r2SCAN predicts that BaPbP (P4/nmm) has a compression modulus of 37 GPa. r2SCAN predicts that EuPO4 (europium phosphate) (P21/c) has a shear modulus of 59.5 GPa, a modulus of elasticity of 153 GPa, a lateral contraction ratio ν of 0.28, a calculated density of 5.75 g/cm^3, a bulk modulus under hydrostatic loading of 115 GPa and a universal anisotropy index A^U of 0.43. As measured, it has a shear modulus of 62 GPa (polycrystal), a Young's modulus of 162 GPa (monazite) and a bulk modulus of 127 GPa (polycrystal).